Calculated properties

AgNO3 [Pnma] was studied in r2SCAN, where its calculated lowest direct bandgap equals 2.56 eV.

YAgSe2 [P-42_1m] was studied in r2SCAN, where its hole effective mass in the heaviest direction equals 0.60 m_e, its VB1–VB2 splitting at the VBM equals 0.53 eV, its minimum CB to CB+1 separation ΔE_min around the CBM equals 0.24 eV and its minimum VB1–VB2 splitting over states near the VBM equals 0.39 eV.

RbBaLaTi3O9 [Cm] was studied in r2SCAN, where its theoretical density equals 5.72 g cm⁻³, its energy above the lowest-energy combination of other phases equals 12 meV/atom and its cohesive energy equals 6.42 eV per atom.

Within optB88-vdW, gallium-I is found to have an atomic volume of 20 Å3/atom. When Ga (Cmce) is measured, the volume is 19.47 Å³/atom (diffraction).

Within r²SCAN+rVV10, PbPt2I6 [C2/m] is found to have an atomic volume of 38 Å3/atom.

barium thioaluminate [Fddd] was studied in r2SCAN, where its atomic volume equals 26 Å3/atom.

Within an optimally tuned hybrid with spin-orbit coupling, Tl2HfF6 [C2/c] is found to have a calculated energy gap of 6.0 eV.

Within PBEsol, Zr2CN [P-3m1] is found to have a DOS near E_F (about ±0.2 eV) of 0.337 states/eV per atom, a mean carrier speed at the Fermi energy of 4.876 10⁵ m/s, a directionally averaged bare plasma frequency of 4.394 eV, an unscreened plasma energy in the basal plane of 3.657 eV, an intraband plasma frequency ω_p (E ∥ c) of 5.584 eV and a bulk resistivity × MFP, directional mean of 13.89 10⁻¹⁶ Ω m².

Within r2SCAN, PtInGa [F-43m] is found to have a mean absorption cross section per unit volume of a small sphere in water at wavelengths from 700 to 1350 nm of 1.9 μm² per μm³ and a mean absorption cross section per unit volume of a small sphere in water at wavelengths from 400 to 700 nm of 27.8 μm² per μm³.

Within PBEsol, CaNiF3 [Pm-3m] is found to have a wavenumber of the lowest-lying optical phonon at the Brillouin zone centre (negative if imaginary) of -175.2 cm⁻¹.

Within r2SCAN, Co7Ni [P6_3/mmc] is found to have an atomic volume of 11 Å3/atom.

Sn2SeCl2 [P-3m1] was studied in r²SCAN+rVV10, where its electron effective mass m* equals 0.38 m_e.

Within r²SCAN+rVV10, Zn2SnSe4 [I-4] is found to have an electron Fröhlich coupling constant α of 0.38, a large electron polaron binding energy of 9.8 meV, a hole Fröhlich coupling constant α of 0.73, a hole Fröhlich polaron binding energy E_pol of 18.9 meV, a mean longitudinal optical phonon energy ħω_LO of 25 meV and a zero-frequency permittivity ε(0) used in polaron modelling of 10.4.

Within r²SCAN+rVV10, SrZn2P2 [P-3m1] is found to have a net magnetization of 0.0 μB per atom.

Within r2SCAN, (NH4)2(I2)I2 [C2/m] is found to have an electronic part of the relative permittivity at the r²SCAN level of 3.99.

CaAl2O4 [P63] was studied in an independent-particle absorption spectrum (r²SCAN, shifted to G0W0's gap), where its Δn at 230 nm equals 0.009, its real refractive index (230 nm) equals 1.67 and its calculated absorption onset relative to the band gap equals 0.54 eV. When CaAl2O4 (P21/c) is measured, the size of the birefringence is 0.02 (single crystal, at 589 nm) and the refractive index is 1.643 (at 589 nm).

Within PBEsol against the same mixture, potassium tetrabromoplatinate [P4/mmm] (compare: mixture) is found to have a PBEsol decomposition energy ΔE_decomp (compound minus competing-phase mixture) of 31 meV/atom.

Within r²SCAN with independent particles and HSE06's gap, at long wavelengths, MgTe2O5 [Pbcn] is found to have a static birefringence Δn (IPA) of 0.073 and a static refractive index in the independent-particle approximation of 2.05.

Within PBEsol, Ti2CGe MAX phase [P6_3/mmc] (uniaxial strain ∥ [0001]: -0.75%) is found to have an electron-phonon resistivity at 300 K of 16 μΩ cm. Experiment gives unstrained Ti2CGe (211 MAX phase, P63/mmc) a resistivity of 30 μΩ cm (300 K).

chromous chloride [Immm] was studied in r²SCAN+U+rVV10, where its maximum magnetic moment on an individual atom equals 3.42 μ_B, its saturation magnetisation μ_0M_s equals 0.00 T and its energy of the lowest non-ferromagnetic order relative to the ferromagnetic state equals -7 meV per magnetic atom. In the lab, CrCl2 (distorted rutile, Pnnm) shows an ordered moment of 3.86 μB (for Cr).

Within r²SCAN+rVV10, Ba2CuUO6 [I4/m] is found to have a bulk elastic modulus of 113 GPa.

Hf2TaW2C5 [I4/mmm] was studied in r2SCAN, where its E_form equals -0.4 eV per atom.

Cu3Au-type PtCu3 (under biaxial strain of +1.5% in the (111) plane) was studied in r2SCAN, where its atomic volume equals 13 Å3/atom.

L12 Ag3In (under biaxial strain of -0.5% in the (001) plane) was studied in MACE-MPA-0 (machine-learned potential), where its E_strain equals 0.167 meV/atom and its direction-averaged in-plane stress σ_ip (positive for tension) equals -0.284 GPa.